Calculated properties

[r2SCAN] tetragonal LiMn₅Sn₂ (space group P4/mmm): maximum on-site magnetic moment = 4.05 μB, unsigned degree of spin polarisation at E_F = 0.0 %
[r2SCAN+rVV10] antiperovskite Fe₃NPt: maximum on-site magnetic moment = 2.64 μB, spontaneous magnetization = 1.80 T, unsigned degree of spin polarisation at E_F = 71 %, energy gain of the FM state over the most stable alternative spin configuration = 99 meV per magnetic atom [expt.: saturation moment per atom 1.58 μB (fcc)]
[r2SCAN] EuCuAs (space group I41md): maximum on-site magnetic moment = 6.79 μB, spontaneous magnetization = 1.30 T, unsigned degree of spin polarisation at E_F = 100 %, energy gain of the FM state over the most stable alternative spin configuration = 24 meV per magnetic atom [expt.: EuCuAs (P63/mmc): ordered moment 6.95 μB (for Eu, at 1.5 K, by neutron diffraction, on a powder); EuCuAs (hexagonal BeZrSi-type, P63/mmc): saturation moment per atom 2.347 μB (single crystal, in a saturating field, 2 K, magnetometry)]
[r2SCAN] monoclinic Co₃H₆Na (space group C2/m) (remark: the magnetic order is undecided): maximum on-site magnetic moment = 1.22 μB, spontaneous magnetization = 0.51 T, unsigned degree of spin polarisation at E_F = 100 %, energy gain of the FM state over the most stable alternative spin configuration = 1 meV per magnetic atom
[r2SCAN+rVV10] VO(OH) (space group Pna21): maximum on-site magnetic moment = 1.52 μB, spontaneous magnetization = 0.72 T, unsigned degree of spin polarisation at E_F = 100 %, energy gain of the FM state over the most stable alternative spin configuration = 23 meV per magnetic atom
[r2SCAN] tetragonal C₂CaMn₂ (space group I4/mmm): maximum on-site magnetic moment = 1.90 μB, spontaneous magnetization = 0.00 T, unsigned degree of spin polarisation at E_F = 0.0 %, energy gain of the FM state over the most stable alternative spin configuration = -8 meV per magnetic atom
[r2SCAN] rhombohedral Co₇Fe₂Y₃ (space group R3̄m): maximum on-site magnetic moment = 2.87 μB, spontaneous magnetization = 0.93 T, unsigned degree of spin polarisation at E_F = 34 %, energy gain of the FM state over the most stable alternative spin configuration = 126 meV per magnetic atom
[r2SCAN+U] rhombohedral Mn₂NiO₆Re (space group R3): maximum on-site magnetic moment = 4.13 μB, spontaneous magnetization = 0.96 T, unsigned degree of spin polarisation at E_F = 100 %, energy gain of the FM state over the most stable alternative spin configuration = -9 meV per magnetic atom